Computed values

La$_3$AlO$_6$ (space group Cmc2$_1$, No. 36) | r²SCAN | largest longitudinal component of the piezoelectric stress tensor in any direction 0.21 C m⁻² | max. longitudinal piezo coefficient d 1.5 pC/N | maximum shear piezoelectric charge constant 4.1 pC/N | absolute value of the hydrostatic piezoelectric charge coefficient 2.9 pC/N | largest longitudinal open-circuit electric field per unit uniaxial stress 9.5 mV m/N | (k_t²)_max 0.1 %
MoSi2C3 (space group P63mc) | rev-vdW-DF2 | N(E) within ~0.4 eV of E$_F$ 0.314 states/eV per atom
ZrRu(100) [Pm$\bar{3}$m] on a Lu$_2$O$_3$(100) [Ia$\bar{3}$] substrate | r2SCAN+rVV10 (remark: this method failed a lab check: work of separation) | interface separation energy 1.89 J m⁻²
MgCuAs (space group P4/nmm, No. 129), Mg on the Cu site, in the growth limit that most favours this defect | r2SCAN with HSE06 band edges (remark: further charges may be stable) | defect formation energy of the +1 charge state for E$_F$ at the valence band edge 1.11 eV | defect formation energy of the 0 charge state for E$_F$ at the valence band edge 1.33 eV
Ca$_{15}$Cu$_{16}$MnO$_{32}$ (space group I4/mmm, No. 139) | r2SCAN+U | shear elastic modulus 67 GPa | tensile modulus 172 GPa
SnSbAs$_2$ (space group Cm, No. 8) | r2SCAN+rVV10 | D(E$_F$) 0.39 per eV per atom
Zr2Co2In (space group P4/mbm) | r²SCAN | bulk modulus B 122 GPa
RbNiPaSe$_3$ (space group Cmcm, No. 63) | r2SCAN+rVV10 | valence-band separation E$_{v1}$ − E$_{v2}$ 0.00 eV
GaAl$_2$N$_3$ (space group Imm2, No. 44), -0.75% [001] uniaxial strain | HSE | calculated minimum direct energy gap 4.636 eV; vs observed: GaAl2N3 (alloy, P63mc): band gap 4.87 eV (film, optical transmittance and reflectance)
Hf$_3$Zr$_2$Pt$_3$ (space group P6$_3$/mcm, No. 193) | r²SCAN | Hf 5d partial density of states at the Fermi level per eV per Hf atom 0.58 | Zr 4d partial density of states at the Fermi level per eV per Zr atom 0.97 | Pt 5d partial density of states at the Fermi level per eV per Pt atom 0.18
AuInS (space group P2$_1$/c, No. 14), temp. 300 K | r²SCAN | lattice thermal conductivity along the a axis within a single 100 nm grain 5.1 W/(m·K) | lattice thermal conductivity along the b axis within a single 100 nm grain 4.8 W/(m·K) | lattice thermal conductivity κ$_L$ of an individual 100 nm crystallite along the c axis 2.1 W/(m·K)
Y$_3$RhPd$_2$Sn$_3$ (space group P$\bar{6}$2m, No. 189) | r²SCAN | real part ε$_1$ of the complex permittivity for 633 nm light 8.8 | imaginary dielectric function ε$_2$(633 nm) 18
Mg4Te3S (space group Pmn21), Li on Mg's site, site 4b at 0.23 0.68 0.0 | r2SCAN+rVV10 with HSE06 band edges (remark: further charges may be stable) | (0/-) acceptor level above the valence band 0.93 eV | (0/-) acceptor level below the conduction band 2.41 eV
K2NHS2O7 (space group P21/c) | r²SCAN | N-site V$_{zz}$ -13.0 ×10²¹ V/m² | N quadrupolar asymmetry parameter η$_Q$ 0.96 | size of the N NMR quadrupolar coupling C$_Q$ 6.44 MHz | max. NQR freq. (N) 6.38 MHz | H-site V$_{zz}$ 3.03 ×10²¹ V/m² | H quadrupolar asymmetry parameter η$_Q$ 0.19
Ba2MnPd4As3 (space group P-4m2) | r²SCAN | volume per atom 21 Å³/atom
CeIn$_3$ (space group Pm$\bar{3}$m, No. 221) | GGA-PBE (remark: in its own antiferromagnetic order) | net spin moment 0.0 μ_B/atom
Hf3WSi2C6 (space group P3m1) | BEEF-vdW | N(E) within ~0.4 eV of E$_F$ 0.333 states/eV per atom
Zr$_6$C$_2$N(10$\bar{1}$) slab (space group C2/m, No. 12) | r²SCAN | vacuum work function 3.6 eV
Zn$_4$MnS$_5$ (space group Cm, No. 8) | r²SCAN | volume per atom 20 Å³/atom
Ti$_5$Si$_3$(10$\bar{1}$0) [P6$_3$/mcm]/SnSe(100) [Pnma] | r2SCAN+rVV10 with HSE06 band edges (remark: this method failed a lab check: a barrier's change between two metals on one substrate) | electron Schottky barrier -0.17 eV | hole Schottky barrier 1.15 eV
In4AsSb3 (space group P-1), neutral In-on-Sb antisite (site 2 of 2), 32-atom cell, from the pure elements | DFT-LDA (remark: doubtful: it includes the strain energy of another functional's geometry) | ΔE$_f$ -0.1 eV
ordered ZnSnSb$_{1.5}$P$_{0.5}$ (space group C2, No. 5) | r2SCAN's bands fitted to HSE06's (with spin-orbit coupling) | HSE06+SOC band gap of the bands used 0.55 eV
CaAl2Si2-type BaMg$_2$As$_2$ | r²SCAN | lowest energy change on exchanging the positions of two dissimilar atoms 3.23 eV
Zr$_3$Ni$_3$As$_4$ (space group I$\bar{4}$3d, No. 220) | r2SCAN + SOC | SOC-induced valence-band spin splitting 34 meV | magnitude of the conduction-band spin splitting 0.00 meV
barium cadmium tantalate (Ba$_3$CdTa$_2$O$_9$) (space group P$\bar{3}$m1, No. 164), (0001) facet | r²SCAN | surface formation energy 1.2 J m⁻²
Sr$_2$ZnHfS$_5$ (space group Cmc2$_1$, No. 36) | HSE06 + SOC | intrinsic electrical conductivity divided by the relaxation time at 900 K 4.5e-05 ×10¹⁸ per Ω m s
MoCrMn (space group Imma) | r²SCAN | Mo 4d partial density of states at the Fermi level per eV per Mo atom 1.03 | Cr 3d partial density of states at the Fermi level per eV per Cr atom 1.03 | Mn 3d partial density of states at the Fermi level per eV per Mn atom 0.86
CrRh$_3$Ir$_6$ (space group P2$_1$/m, No. 11), Mössbauer signal from 193Ir nuclei | r²SCAN | average isomer shift relative to Ir metal 0.54 mm/s
BaPd$_6$In$_{12}$ (space group R$\bar{3}$m, No. 166) | r²SCAN | Ba-site V$_{zz}$ -1.47 ×10²¹ V/m² | Ba quadrupolar asymmetry parameter η$_Q$ 0.00 | size of the Ba NMR quadrupolar coupling C$_Q$ 8.41 MHz | max. NQR freq. (Ba) 4.20 MHz | Pd-site V$_{zz}$ -0.76 ×10²¹ V/m² | Pd quadrupolar asymmetry parameter η$_Q$ 0.48
MgAl2SiAs4 (space group Cmcm) | r²SCAN | density ρ 3.49 g/cm^3 | formation energy with respect to competing phases 77 meV/atom | E$_{coh}$ 3.58 eV/atom
cesium tetrathiotungstate (Cs$_2$WS$_4$) (space group Pnma, No. 62) | r2SCAN+rVV10 | W–S nearest-neighbor distance 2.19 angstrom | Cs–S nearest-neighbor distance 3.44 angstrom
Mn$_3$Cr(PO$_4$)$_4$ (space group Pm, No. 6), neutral Cr monovacancy | r2SCAN+U | vacancy-induced Δμ$_{tot}$ 3.96 μB